Researchers measured RbCeS2 (R-3m, hexagonal axes, Z = 3, 293 K, diffraction) and found that its unit cell volume is 357.3 Å³.
Researchers measured SrC2 (tetragonal, CaC2 type, I4/mmm, 6 atoms per cell) and found that its unit cell volume is 114.7 Å³.
When Lu2Fe17 (Th2Ni17 type, P63/mmc, 38 atoms per cell) is measured, the unit cell volume is 505.6 Å³.
When SiC (6H, P63mc, Z = 6, 298 K) is measured, the unit cell volume is 124.3 Å³.
When BaB2O4 (R3c, hexagonal axes, 126 atoms per cell, 223 K, diffraction) is measured, the unit cell volume is 1748 Å³.
Researchers measured Rb2KMoF6 (elpasolite, Fm-3m, Z = 4, powder diffraction) and found that its unit cell volume is 707.3 Å³.
When Ta3Sb (Pm-3n, 8 atoms per cell, 295 K, powder XRD) is measured, the unit cell volume is 146.7 Å³.
Researchers measured GdCo3B2 (P6/mmm, 6 atoms per cell, polycrystal, X-ray diffraction) and found that its unit cell volume is 67.17 Å³.
Researchers measured ScAg4 (MoNi4 type (D1a), I4/m, 10 atoms per cell, powder) and found that its unit cell volume is 175.8 Å³.
When Yb3Sn2Pd2 (Pbcm, Z = 8, 293 K, diffraction) is measured, the unit cell volume is 1361 Å³.
Researchers measured H13C5NO (P212121, 80 atoms per cell, 100 K, diffraction) and found that its unit cell volume is 640.9 Å³.
When CaMnO3 (Pnma, Z = 4, powder X-ray diffraction at room temperature) is measured, the unit cell volume is 206.6 Å³.